Calculated properties

Ti2CuAl3 intermetallic [R-3m]; PBEsol+DMFT; electronic heat capacity coefficient γ 18.882 mJ/(mol K²)
magnesium beryllium oxide MgBe3O4 [Pmn21]; r2SCAN, harmonic, at constant volume; harmonic heat capacity at 298 K by r2SCAN 114.4 J/(mol K)
Nb2V3Ni intermetallic [R-3m]; DFT (r2SCAN); energy above hull 42 meV/atom; cohesive energy 5.36 eV/atom; states at Fermi level 1.09 per eV per atom; unenhanced Sommerfeld coefficient 15.42 mJ/(mol K²); density 7.60 g/cm³
NbPt2 [I4/mmm]; DFT (r2SCAN); lowest optical phonon at the zone centre (negative if imaginary) 108.2 cm⁻¹; mean linear thermal expansion coefficient at 300 K 9.386 10⁻⁶/K; thermal expansion coefficient across the c axis at 300 K 10.24 10⁻⁶/K; thermal expansion coefficient along the c axis at 300 K 7.681 10⁻⁶/K; mean Grüneisen parameter at 300 K 2.882; heat capacity at constant pressure at 300 K 74.94 J/(mol K)
LuCu2 [I4/mmm]; Eliashberg theory (on r2SCAN's linear response, with PBEsol's spin-orbit correction); Sommerfeld coefficient γ in r2SCAN, with any correction for spin-orbit coupling 2.95 mJ/(mol K²); superconducting temperature by anisotropic Eliashberg theory in r2SCAN, with any correction for spin-orbit coupling 0.0 K; electron-phonon coupling λ 0.23; superconducting temperature by isotropic Eliashberg theory in r2SCAN, with any correction for spin-orbit coupling 0.0 K; product of λ and the phonons' mean square energy in r2SCAN, with any correction for spin-orbit coupling 47 meV²; logarithmic mean energy of the phonons that couple 11.9 meV; vs experiment: LuCu2 (Imma): Sommerfeld coefficient = 5.7 mJ/(mol K²) (from 1.5 to 300 K, from the heat capacity, on a polycrystal)
Cu2MnGeTe2S2 [C2]; DFT (r2SCAN); isochoric heat capacity (50 K) 69.6 J/(mol K); isochoric heat capacity (100 K) 128.8 J/(mol K); isochoric heat capacity (200 K) 174.4 J/(mol K); isochoric heat capacity (298 K) 187.2 J/(mol K); isochoric heat capacity (600 K) 196.0 J/(mol K); isochoric heat capacity (1000 K) 198.4 J/(mol K)
BaAuSe3 [P21/m]; r2SCAN+rVV10; energy above hull 112 meV/atom; cohesive energy 3.74 eV/atom; states at Fermi level 0.11 per eV per atom; unenhanced Sommerfeld coefficient 1.25 mJ/(mol K²); density 6.22 g/cm³; formation energy with spin-orbit coupling -0.906 eV/atom
half-Heusler GdAuPb; DFT (r2SCAN); energy above hull 0.0 meV/atom; cohesive energy 4.21 eV/atom; states at Fermi level 0.02 per eV per atom; unenhanced Sommerfeld coefficient 0.15 mJ/(mol K²); density 11.65 g/cm³; formation energy with spin-orbit coupling -0.807 eV/atom
LaNiCN [P4/nmm]; DFT (r2SCAN); energy above hull 171 meV/atom; cohesive energy 5.86 eV/atom; states at Fermi level 0.33 per eV per atom; unenhanced Sommerfeld coefficient 3.16 mJ/(mol K²); density 7.42 g/cm³
Sc4CSe2 [Cmmm]; DFT (r2SCAN); energy above hull 87 meV/atom; cohesive energy 5.35 eV/atom; states at Fermi level 0.67 per eV per atom; unenhanced Sommerfeld coefficient 11.06 mJ/(mol K²); density 4.01 g/cm³
HfAgSn2 intermetallic [P4/nmm]; PET-MAD, harmonic, at constant volume, on a structure that the potential relaxed and DFT didn't; harmonic heat capacity at 298 K by a learned potential 97.2 J/(mol K)
CoAuCu3In intermetallic [P3m1], on the lattice of PdAuCu3In; PBEsol+DMFT; electronic heat capacity coefficient γ 56.466 mJ/(mol K²)
In15SnO24 [C2]; DFT (r2SCAN); energy above hull 5 meV/atom; cohesive energy 4.52 eV/atom; states at Fermi level 0.03 per eV per atom; unenhanced Sommerfeld coefficient 2.8 mJ/(mol K²); density 7.01 g/cm³; formation energy with spin-orbit coupling -1.832 eV/atom
La4COS2 [P2/m]; DFT (r2SCAN); energy above hull 44 meV/atom; cohesive energy 6.05 eV/atom; states at Fermi level 0.39 per eV per atom; unenhanced Sommerfeld coefficient 7.36 mJ/(mol K²); density 6.04 g/cm³
BaIn3Bi intermetallic [I4mm]; r2SCAN+rVV10; energy above hull 98 meV/atom; cohesive energy 2.97 eV/atom; states at Fermi level 0.37 per eV per atom; unenhanced Sommerfeld coefficient 4.35 mJ/(mol K²); density 7.09 g/cm³; formation energy with spin-orbit coupling -0.426 eV/atom
Ba3PdI2 [Immm]; r2SCAN+rVV10; energy above hull 0.0 meV/atom; cohesive energy 3.61 eV/atom; states at Fermi level 0.45 per eV per atom; unenhanced Sommerfeld coefficient 6.30 mJ/(mol K²); density 5.23 g/cm³; formation energy with spin-orbit coupling -1.259 eV/atom
NbPd3Zn2 intermetallic [P4/mmm]; DFT (r2SCAN); energy above hull 6 meV/atom; cohesive energy 4.12 eV/atom; states at Fermi level 0.40 per eV per atom; unenhanced Sommerfeld coefficient 5.58 mJ/(mol K²); density 10.27 g/cm³
Y6C2PTe3 [C2/m]; DFT (r2SCAN); energy above hull 8 meV/atom; cohesive energy 5.50 eV/atom; states at Fermi level 0.24 per eV per atom; unenhanced Sommerfeld coefficient 6.8 mJ/(mol K²); density 5.70 g/cm³; formation energy with spin-orbit coupling -1.322 eV/atom
delafossite AgAlO2 [R-3m], at 6 GPa; DFT (PBEsol); lowest optical phonon at the zone centre (negative if imaginary) 95.82 cm⁻¹; thermal expansion coefficient across the c axis at 300 K 7.694 10⁻⁶/K; heat capacity at constant pressure at 300 K 72.32 J/(mol K); entropy at 298.15 K 67.92 J/(mol K)
hafnium tantalum tungsten boride HfTa2W2B12 [R-3m]; a learned potential, harmonic, on a structure that the potential relaxed and DFT didn't; ratio of the lowest phonon gap's upper edge to its lower (1 if there is no gap) by a learned potential 2.09; zero-point energy by a learned potential 94.4 meV per atom; vibrational entropy at 298 K by a learned potential 230 J/(mol K)
calcium rhodium iridium antimonide Ca2RhIrSb2 [Ibam]; DFT (r2SCAN); energy above hull 88 meV/atom; cohesive energy 4.40 eV/atom; states at Fermi level 0.48 per eV per atom; unenhanced Sommerfeld coefficient 6.84 mJ/(mol K²); density 7.55 g/cm³; formation energy with spin-orbit coupling -0.759 eV/atom
zirconium rhodium boride ZrRh3B [Pm-3m]; DFT (r2SCAN); vibrational entropy (50 K) 14.0 J/(mol K); vibrational entropy (100 K) 52.0 J/(mol K); vibrational entropy (200 K) 111.0 J/(mol K); vibrational entropy (298 K) 152.5 J/(mol K); vibrational entropy (600 K) 232.5 J/(mol K); vibrational entropy (1000 K) 294.5 J/(mol K)
CsKNa2Li12Si4O16 [I4/m]; DFT (r2SCAN); isochoric heat capacity (50 K) 86 J/(mol K); isochoric heat capacity (100 K) 241 J/(mol K); isochoric heat capacity (200 K) 486 J/(mol K); isochoric heat capacity (298 K) 634 J/(mol K); isochoric heat capacity (600 K) 806 J/(mol K); isochoric heat capacity (1000 K) 864 J/(mol K)
Ba6Ag5Bi intermetallic [Immm]; DFT (r2SCAN); energy above hull 70 meV/atom; cohesive energy 2.80 eV/atom; states at Fermi level 0.79 per eV per atom; unenhanced Sommerfeld coefficient 22.3 mJ/(mol K²); density 6.16 g/cm³; formation energy with spin-orbit coupling -0.393 eV/atom
HfNi5 [Cmmm]; DFT (r2SCAN); energy above hull 82 meV/atom; cohesive energy 5.19 eV/atom; states at Fermi level 0.98 per eV per atom; unenhanced Sommerfeld coefficient 13.86 mJ/(mol K²); density 10.95 g/cm³; formation energy with spin-orbit coupling -0.257 eV/atom
La6Au5Ga [Immm]; DFT (r2SCAN); energy above hull 67 meV/atom; cohesive energy 4.43 eV/atom; states at Fermi level 0.70 per eV per atom; unenhanced Sommerfeld coefficient 19.9 mJ/(mol K²); density 9.72 g/cm³; formation energy with spin-orbit coupling -0.813 eV/atom
Bi2PdO4 [I4cm]; DFT (r2SCAN); energy above hull 84 meV/atom; cohesive energy 3.88 eV/atom; states at Fermi level 0.14 per eV per atom; unenhanced Sommerfeld coefficient 2.38 mJ/(mol K²); density 8.45 g/cm³; formation energy with spin-orbit coupling -0.908 eV/atom; vs experiment: Bi2PdO4 (tetragonal, Bi2CuO4 type, P4/ncc): density = 8.937 g/cm³ (X-ray density, X-ray diffraction)
Ta2WRu [Fm-3m]; DFT (r2SCAN); energy above hull 0.0 meV/atom; cohesive energy 7.87 eV/atom; states at Fermi level 0.25 per eV per atom; unenhanced Sommerfeld coefficient 2.32 mJ/(mol K²); density 16.56 g/cm³; formation energy with spin-orbit coupling -0.320 eV/atom
La6Cu8P8O3 [C222]; DFT (r2SCAN); energy above hull 22 meV/atom; cohesive energy 5.05 eV/atom; states at Fermi level 0.14 per eV per atom; unenhanced Sommerfeld coefficient 8.0 mJ/(mol K²); density 6.34 g/cm³
molybdenum palladium phosphide MoPdP2 [P63/mmc]; DFT (r2SCAN); energy above hull 76 meV/atom; cohesive energy 4.65 eV/atom; states at Fermi level 0.24 per eV per atom; unenhanced Sommerfeld coefficient 2.32 mJ/(mol K²); density 7.28 g/cm³
Sc2ZrAu4Zn2 intermetallic [Amm2]; DFT (r2SCAN); energy above hull 54 meV/atom; cohesive energy 4.03 eV/atom; states at Fermi level 0.60 per eV per atom; unenhanced Sommerfeld coefficient 12.78 mJ/(mol K²); density 11.03 g/cm³; formation energy with spin-orbit coupling -0.690 eV/atom
Co3Ni intermetallic [P-6m2], +1% biaxial strain in the (0001) plane; PBEsol+DMFT; electronic heat capacity coefficient γ 57.16 mJ/(mol K²)